Within r2SCAN meta-GGA, BaV3NS4 (P21) is found to have a magnetization M of 0.00 μB/atom.
Within r2SCAN meta-GGA, LuO₆TaZr (No. 102) is found to have an enthalpy of formation of -3.54 eV per atom.
N₂WY (No. 62) (temperature: 300, mass of: W, mass: 96.0) was studied in Boltzmann equation in r2SCAN, with W's mass set to 96 (remark: without scattering by electrons; metallic, and in good metals electrons carry most of the heat; the lattice part leaves out scattering by electrons, so may be too high), where its κ_L along b at room temperature (r2SCAN, phonon BTE, modified mass for one element) equals 35.83 W/mK and its c-axis lattice thermal conductivity at room temperature from the Boltzmann transport equation in r2SCAN with the atomic mass of one element altered equals 21.42 W/mK.
Within HSE06+SOC, the interface of ZnSe with ZnS₀.₅Te₀.₅ (substrate: GaAs(110)) is found to have a conduction-band edge of ZnS₀.₅Te₀.₅ above that of ZnSe of 0.376 eV, a valence-band edge of ZnSe above that of ZnS₀.₅Te₀.₅ of -0.494 eV, a theoretical E_g(ZnSe) of 2.318 eV and a theoretical E_g(ZnS₀.₅Te₀.₅) of 2.199 eV.
Within r2SCAN+U, FeGeO₄Zn (No. 91) is found to have a magnetization M of 0.00 μB/atom.
SrCaGe(100) [Pnma] covered by YSi(010) [Cmcm] was studied in r2SCAN+rVV10 with HSE06 band edges (remark: this method failed a lab check: a barrier's change between two metals on one substrate), where its n-type SBH equals 0.134 eV and its p-type SBH equals 0.722 eV.
Within r2SCAN+U, F₈Ni₂Sr (No. 5) is found to have a bulk modulus B_0 of 48 GPa.
N₃Zr₄ (No. 139) was studied in r2SCAN meta-GGA, where its (ρλ)_max (worst transport axis) equals 15.0 ×10⁻¹⁶ Ω m².
GeSiTi (No. 63) was studied in r2SCAN meta-GGA (remark: metallic, and in good metals electrons carry most of the heat), where its carrier thermal conductivity at room temperature according to the Wiedemann–Franz law equals 36 W/mK, its bulk/shear modulus ratio equals 1.32, its compressional wave velocity equals 6.80 km/s, its speed of sound (transverse waves) equals 4.18 km/s, its mean sound velocity v_m equals 4.61 km/s, its Θ_D equals 555 K and its minimum lattice thermal conductivity κ_min equals 1.4 W/mK.
LiNbO2 (P63/mmc) was studied in r2SCAN meta-GGA, where its lattice thermal conductivity κ_a at room temperature from r2SCAN BTE calculations equals 27.82 W/mK, its phonon thermal conductivity along b at room temperature from r²SCAN Boltzmann transport calculations equals 27.82 W/mK, its lattice thermal conductivity along [001] at room temperature obtained by solving the BTE with r2SCAN force constants equals 5.34 W/mK, its phonon mean free path at 50% cumulative lattice thermal conductivity at room temperature (BTE, r2SCAN) equals 21.5 nm, its average LTC at room temperature excluding isotope scattering, from r2SCAN Boltzmann transport calculations equals 20.63 W/mK and its four-phonon scattering fraction for heat-carrying modes at room temperature from the Boltzmann transport equation with r2SCAN equals 14.8 %.
Ca₂CdPt₂ (No. 71) was studied in r2SCAN meta-GGA, where its enthalpy of formation equals -0.89 eV per atom.
Within r2SCAN meta-GGA, Li₈Sb₂Te (No. 139) is found to have a density ρ of 3.37 g/cc, an energy relative to competing phases of 21 meV/atom and a cohesive energy (E_coh) of 2.66 eV per atom.
Within r2SCAN meta-GGA, Cu₂Pd₆Zn (No. 69) is found to have an imaginary part of the interband dielectric function at 0.5 eV of 45, an imaginary part of the interband dielectric function at 0.75 eV of 41, an imaginary part of the interband dielectric function at 1 eV of 32, an imaginary part of the interband dielectric function at 1.25 eV of 25, an imaginary part of the interband dielectric function at 1.5 eV of 22 and an imaginary part of the interband dielectric function at 2 eV of 15.
Within r2SCAN meta-GGA, GaPdSc₄ (No. 8) is found to have a (ρλ)_max (worst transport axis) of 63.4 ×10⁻¹⁶ Ω m² and a spin polarization of the current of 9 %.
Al₄Sr₃ (No. 63) was studied in r2SCAN meta-GGA, where its Al 3p orbital occupancy per atom equals 2.7 and its DOS-weighted average of E − E_F over occupied Al 3p states equals -1.96 eV.
CuNbO₃ (No. 14) (+1% (001) biaxial strain) was studied in HSE12s, where its theoretical direct band gap equals 2.229 eV and its median optical transition energy equals 6.288 eV. Measurements on unstrained CuNbO3 (C2/m) find a smallest direct gap of 2.09 eV (powder, diffuse reflectance).